DFT results

platinum(II,IV) oxide (Pt3O4) in Pm-3n was studied in DFT (r2SCAN), where its elastic stiffness constant C11 equals 347 GPa, its elastic stiffness constant C12 equals 187 GPa and its elastic stiffness constant C44 equals 52.9 GPa. The (10-10) surface of CuAuRh2Sc4 in R-3m (6.6 Å film) was studied in hybrid DFT (HSE06), where its calculated band gap equals 0.0 eV. bismuth niobate (BiNbO4) in C2/c was studied in DFT (r2SCAN), where its volume per atom equals 16 Å³ per atom. Measurements on BiNbO4 (P-1) find a volume of 13.55 Å³/atom (diffraction). Within DFT (r2SCAN), YPdCu4 in P-6m2 is found to have an elastic stiffness constant C11 of 190 GPa, an elastic stiffness constant C12 of 98.2 GPa, an elastic stiffness constant C13 of 91.3 GPa, an elastic stiffness constant C33 of 223 GPa and an elastic stiffness constant C44 of 38.5 GPa. NiIrAu in P4/nmm was studied in DFT (r2SCAN), where its nickel 3d occupation number per atom equals 8.8, its normalized first moment of the occupied Ni 3d projected density of states about E_F equals -1.84 eV, its iridium 5d occupation number per atom equals 7.9, its normalized first moment of the occupied Ir 5d projected density of states about E_F equals -3.71 eV, its gold 5d occupation number per atom equals 9.7 and its normalized first moment of the occupied Au 5d projected density of states about E_F equals -4.55 eV. Within DFT (r2SCAN), YbSr4F10 in I4/mmm is found to have an interband absorption onset energy of 9.82 eV, a solar absorptance of an opaque sample of 96 %, a luminous transmittance T_lum for a 10 nm thin film of 97 %, a hyperbolic spectral bandwidth Δ(ħω) of 0.00 eV and an average interband ε₂ between 800 and 2500 nm of 0.15. Within hybrid DFT (HSE06), ZrSbSe in Immm (remark: doubtful: it includes the strain energy of another functional's geometry) is found to have a formation energy per atom of -1.1 eV per atom. Within r2SCAN+rVV10, the (110) surface of InNaK2Sb2 in Cmce (K termination above Sb and In) is found to have an onset of empty surface states below the bulk CB edge of 0.12 eV and a scalar surface stress ½ Tr f (positive if tensile) of 0.1 N/m. amorphous Ge40S34Se26 was studied in r2SCAN with HSE06's shift (remark: a learned potential made the glass), where its refractive index at a wavelength of 1550 nm equals 2.599. NaLiBa2H6 in Fm-3m was studied in DFT (r2SCAN), where its energy separation ΔE to the next valence band equals 1.12 eV. amorphous AlN on Si(001) was studied in r2SCAN with hybrid band edges (remark: a learned potential made the glass; doubtful; this method failed its lab check), where its valence-edge offset (barrier for holes) equals 1.98 eV. In the lab, the interface of Si with AlN shows a valence band offset of 2.8 eV (in size, film, XPS). Hole carriers in In2CdGeN4 in I-42m was studied in HSE06 with spin–orbit coupling, where its thermoelectric power at 300 K and a carrier density of 1e+18 cm⁻³ equals 581 μV K⁻¹, its thermoelectric power at 300 K and a carrier density of 1e+19 cm⁻³ equals 390 μV K⁻¹, its thermoelectric power at 300 K and a carrier density of 1e+20 cm⁻³ equals 239 μV K⁻¹ and its thermoelectric power at 300 K and a carrier density of 1e+21 cm⁻³ equals 130 μV K⁻¹. Au5Mg6 in Immm was studied in DFT (r2SCAN), where its Au 5d projected DOS at the Fermi level (states/eV per Au atom) equals 0.043. Within DFT (r2SCAN), Rh2RuSc3 in P4/mmm is found to have a shear modulus of 65.1 GPa, a Young's modulus (Y) of 171 GPa, a Poisson's ratio ν of 0.31, a mass per unit volume of 7.44 g/cm^3, a hydrostatic bulk modulus of 151 GPa and an A^U of 0.21. NbCu3TeSe3 in R3m was studied in DFT (r2SCAN) (remark: signs depend on the cell's orientation), where its Pockels tensor component r33 equals -1.40 pm/V, its Pockels tensor component r13 equals 0.92 pm/V, its Pockels tensor component r51 equals 0.67 pm/V and its Pockels tensor component r22 equals 0.32 pm/V. Within AM05, Ga3GeCN3 in Pm (remark: doubtful: it includes the strain energy of another functional's geometry) is found to have a formation energy per atom of -0.3 eV per atom. Bi28Sn11Sr28Rb4 in P23 was studied in hybrid DFT (HSE06), where its calculated band gap equals 0.8 eV. Ti2SnP3O12 in R-3c was studied in r2SCAN+U, where its valence band effective density of states N_v at 300 K equals 3.8e+20 per cm³, its energy offset ΔE to the next same-spin valence band equals 0.00 eV and its E_VBM − E_VBM(opposite spin) equals 2.19 eV. CdSbO2F in P21/m was studied in PBEsol+D3(BJ) (remark: doubtful), where its conduction-band effective mass equals 0.85 m_0. Within DFT (r2SCAN), PdLa2Si in P21/m is found to have a density of electronic states at ε_F of 0.58 per eV per atom. Ag2BaSiSe2Te2 in C2 was studied in DFT (PBEsol) (remark: doubtful: the gap is so narrow that the bands may be crossed or inverted), where its calculated band gap equals 0.1 eV. Within DFT (r2SCAN), Sn2CdMgP4 in I-4 is found to have a static dielectric constant of 12. Within r2SCAN+rVV10, In2Bi4S9 in P-3c1 is found to have an average Bader volume per Bi atom of 22.4 Å3, an average Bader volume per In atom of 15.7 Å3 and an average Bader volume per S atom of 29.0 Å3. Within r2SCAN+rVV10, Ge2Sb2Se5 in P-3m1 is found to have an E above hull of 41 meV atom⁻¹, a cohesive energy (E_coh) of 3.25 eV per atom, a mass per unit volume of 5.81 g/cm^3 and a formation energy with SOC of -0.221 eV per atom. AlInTe3 in Cc was studied in r2SCAN+rVV10, where its mass-specific isochoric heat capacity at 298 K equals 0.226 kJ/(kg K). Within DFT (PBEsol), BeMgGe2P3Sb in P1 (remark: doubtful) is found to have a conduction-band effective mass of 0.22 m_0. Within DFT (r2SCAN), V4MnGa in P4/mmm is found to have a density of electronic states at ε_F of 0.74 per eV per atom. TaTiCSe2 in P3m1 was studied in PBEsol+DMFT, where its long-time d-shell moment in the paramagnet (maximum over sites) equals 0.070 μ_B, its largest instantaneous d-shell magnetic moment equals 1.525 μ_B and its quasiparticle mass renormalization equals 1.035. Se2O2F2 in C2 was studied in r2SCAN+rVV10, where its d_NN(Se–O) equals 1.65 Å and its d_NN(Se–F) equals 1.80 Å. Within r2SCAN+rVV10, La2YHfAs4 in P2/m is found to have an imaginary part of the dielectric constant due to interband transitions at 3 eV of 10 and an imaginary part of the dielectric constant due to interband transitions at 5 eV of 10. Within DFT (PBEsol), Sn3Ge4C3 in Cm is found to have a formation energy per atom of 0.5 eV per atom. InAlO2 in R-3m was studied in DFT (r2SCAN), where its shear modulus equals 101 GPa and its Young's modulus (Y) equals 253 GPa.